- ZrSe2I2 (C2/m): G0W0@r2SCAN (with r2SCAN's spin-orbit coupling added) computed min. direct gap (G0W0, incl. SOC) 2.21 eV, computed G₀W₀+SOC gap difference E_g(direct) − E_g(fundamental) 0.05 eV
- NaLiTe (P63/mmc): PBE magnetic moment 0.00 μB/atom
- VTa₃Se₁₀ (Pm): PET-MAD-S 1.6 (machine-learned potential) (remark: without LO-TO splitting) highest-frequency Γ mode without LO–TO splitting 280 1/cm
- AlSnO(BO3) (Pnma): r²SCAN heat of formation -2.54 eV atom⁻¹
- Cs4RbBr5 (Immm): HSEsol heat of formation -1.92 eV atom⁻¹
- Heusler AlCu₂Sc: PBEsol density of electronic states g(E) within roughly 0.2 eV on either side of the Fermi level 0.391 states/eV per atom, average band velocity magnitude at E_F 5.618 10⁵ m/s, polycrystalline shear modulus in the Voigt-Reuss-Hill approximation 53.15 GPa, Young's modulus E in the Hill approximation 138.7 GPa, elastic stiffness constant C11 163.0 GPa, elastic stiffness constant C12 95.82 GPa
- hcp Ru (P6₃/mmc), at 6 GPa: PET-OMAD-S (machine-learned potential) elastic stiffness constant C44 185.0 GPa, Poisson's ratio ν_H in the Hill approximation 0.256, polycrystalline longitudinal sound velocity 6.963 km/s, transverse elastic wave velocity in the polycrystal 3.988 km/s, θ_D from elastic constants 559.9 K [experiment: Ru (P63/mmc) at ambient pressure: longitudinal speed of sound 6.78 km/s (single crystal, 295 K), Debye temperature 600 K (0 K); Ru (hcp, P63/mmc) at ambient pressure: Poisson's ratio 0.25, transverse speed of sound 3740 m/s; Ru (hexagonal, P63/mmc) at ambient pressure: C44 189.2 GPa (single crystal, 293 K, ultrasonic)]
- BeMnSiO4 (I-4): PBE V/N 10.9 Å³ per atom
- Na2Te (Fm-3m), +1.6% uniaxial strain along [110], other dimensions held: rev-vdW-DF2 computed minimum direct band gap 1.964 eV
- FeNbV2O8 (P2/m): r2SCAN+U computed direct band gap 0.98 eV
- Bi₂PbO₄Br₂ (Ccce): r2SCAN+rVV10 E_exfol 19.0 meV Å⁻²
- ilmenite CdTiO3 (R-3): PBE0 computed band gap 5.38 eV [experiment: CdTiO3 (R-3): band gap 4.0 eV (film, 151.04 nm, UV-Vis transmission)]
- Al₂PdRe (Fm3̄m): r²SCAN V/N 13.9 Å³ per atom
- CoKCsO₃ (P2₁/m): r2SCANh heat of formation -1.46 eV atom⁻¹
- PtScAs (Pnma): r²SCAN rigidity modulus 57 GPa, E 150 GPa
- Ta2NbP3, (10-10) film, about 10 Å thick ({11-20} on the underlying hexagonal axes), with W for the outermost Ta: PBEsol ⟨d_NN⟩ 2.458 Å, height difference Δz between the highest and lowest atoms 8.307 Å, shortest interatomic distance between a substituted site and the remainder of the film 2.387 Å